{"formula": "La₅Zn", "sg": "#123", "xc": "r2SCAN", "energy of cohesion [eV per atom]": 3.65, "DOS at E_F [per eV per atom]": 1.10, "γ_band [mJ/(mol K²)]": 15.54, "mass density [g/cm^3]": 6.10}
{"formula": "In13Sn3", "sg": "Amm2", "xc": "r2SCAN", "energy of cohesion [eV per atom]": 2.52, "DOS at E_F [per eV per atom]": 0.45, "γ_band [mJ/(mol K²)]": 17.0, "mass density [g/cm^3]": 7.17, "formation energy per atom including spin-orbit coupling [eV per atom]": 0.036}
{"formula": "face-centered tetragonal In", "xc": "r2SCAN", "energy of cohesion [eV per atom]": 2.40, "DOS at E_F [per eV per atom]": 0.41, "γ_band [mJ/(mol K²)]": 0.96, "mass density [g/cm^3]": 7.25, "expt.": "cohesive energy = 2.52 eV per atom (0 K), Sommerfeld coefficient = 1.69 mJ/(mol K²) (from the heat capacity), density = 7.31 g/cm³ (face-centred tetragonal, 293 K)"}
{"formula": "In₆Ga₅Sn", "sg": "#12", "xc": "r2SCAN", "energy of cohesion [eV per atom]": 2.58, "DOS at E_F [per eV per atom]": 0.42, "γ_band [mJ/(mol K²)]": 11.8, "mass density [g/cm^3]": 6.81, "formation energy per atom including spin-orbit coupling [eV per atom]": 0.075}
{"formula": "TiTa3Mn8", "sg": "P3m1", "xc": "r2SCAN", "energy of cohesion [eV per atom]": 4.63, "DOS at E_F [per eV per atom]": 0.74, "γ_band [mJ/(mol K²)]": 21.0, "mass density [g/cm^3]": 10.05, "formation energy per atom including spin-orbit coupling [eV per atom]": -0.105}
{"formula": "TaNb2Mn3", "sg": "P4/mmm", "xc": "r2SCAN", "energy of cohesion [eV per atom]": 5.11, "DOS at E_F [per eV per atom]": 0.27, "γ_band [mJ/(mol K²)]": 3.84, "mass density [g/cm^3]": 10.38, "formation energy per atom including spin-orbit coupling [eV per atom]": -0.035}
{"formula": "Ba₃Rh₂Au₂", "sg": "#12", "xc": "r2SCAN", "energy of cohesion [eV per atom]": 3.93, "DOS at E_F [per eV per atom]": 0.39, "γ_band [mJ/(mol K²)]": 6.44, "mass density [g/cm^3]": 8.00, "formation energy per atom including spin-orbit coupling [eV per atom]": -0.513}
{"formula": "mu-Ta₆Co₇", "xc": "r2SCAN", "energy of cohesion [eV per atom]": 6.34, "DOS at E_F [per eV per atom]": 0.82, "γ_band [mJ/(mol K²)]": 25.2, "mass density [g/cm^3]": 14.21, "formation energy per atom including spin-orbit coupling [eV per atom]": -0.132}